r2SCAN, of the electrons alone, at long wavelengths gives Hg3(SCN)Cl2 (space group I4/mmm) an index of refraction of 2.150 and an optical anisotropy Δn of 0.582.

r2SCAN, of the electrons alone, at long wavelengths predicts that WMo4Te4Se6 (space group Cm) has an index of refraction of 3.585 and an optical anisotropy Δn of 1.628.

r2SCAN, of the electrons alone, at long wavelengths gives strontium azide (Sr(N3)2) (space group I4/mmm) an index of refraction of 1.621 and an optical anisotropy Δn of 0.467.

r2SCAN, of the electrons alone, at long wavelengths predicts that CsBaF3 (space group Cmcm) has an index of refraction of 1.483 and an optical anisotropy Δn of 0.027.

r2SCAN, of the electrons alone, at long wavelengths predicts that CaCd2As2 (space group P-3m1) has an index of refraction of 3.410 and an optical anisotropy Δn of 0.106.

r2SCAN, of the electrons alone, at long wavelengths gives Na2LiVS4 (space group I-42m) an index of refraction of 2.392 and an optical anisotropy Δn of 0.029.

r2SCAN, of the electrons alone, at long wavelengths gives La3AgGeSe7 (space group P63) an index of refraction of 2.807 and an optical anisotropy Δn of 0.008.

r2SCAN, of the electrons alone, at long wavelengths predicts that SmBiB2O6 (space group P-1) has an index of refraction of 2.003 and an optical anisotropy Δn of 0.024.

r2SCAN, of the electrons alone, at long wavelengths gives niobium pentoxide (Nb2O5) (space group C2) an index of refraction of 2.185 and an optical anisotropy Δn of 0.089. In experiments on Nb2O5 (B, C2/c), the refractive index is 2.64 (at 632.8 nm).

r2SCAN, of the electrons alone, at long wavelengths predicts that calcium titanate (CaTiO3) (space group R3c) has an index of refraction of 2.287 and an optical anisotropy Δn of 0.088. As measured, CaTiO3 (perovskite, Pnma) has a size of the birefringence of 0.017 (at 589 nm). As measured, CaTiO3 (perovskite, orthorhombic, Pnma) has a refractive index of 2.38 (at 589 nm).

r2SCAN, of the electrons alone, at long wavelengths predicts that NaCdP (space group P4/nmm) has an index of refraction of 2.973 and an optical anisotropy Δn of 0.533.

r2SCAN, of the electrons alone, at long wavelengths gives HfSiO4 (space group I41/amd) an index of refraction of 1.925 and an optical anisotropy Δn of 0.053.

LDA, of the electrons alone predicts that magnesium molybdate (MgMoO4) (space group Cmcm) has an index of refraction of 1.870 and an optical anisotropy Δn of 0.040. Experiment gives MgMoO4 (C2/m) a refractive index of 1.83 (powder, at 589 nm, middle principal value, grain immersion in white light).

r2SCAN, of the electrons alone, at long wavelengths gives lead hafnate (PbHfO3) (space group R3m) an index of refraction of 2.305 and an optical anisotropy Δn of 0.037.

r2SCAN, of the electrons alone, at long wavelengths predicts that hafnium carbodiimide (Hf(CN2)2) (space group C2/m) has an index of refraction of 2.127 and an optical anisotropy Δn of 0.995.

r2SCAN, of the electrons alone, at long wavelengths gives sodium cyanate (NaOCN) (space group R3m) an index of refraction of 1.463 and an optical anisotropy Δn of 0.244. Experiment gives it a refractive index of 1.629 (powder, at 589 nm, along c, grain immersion).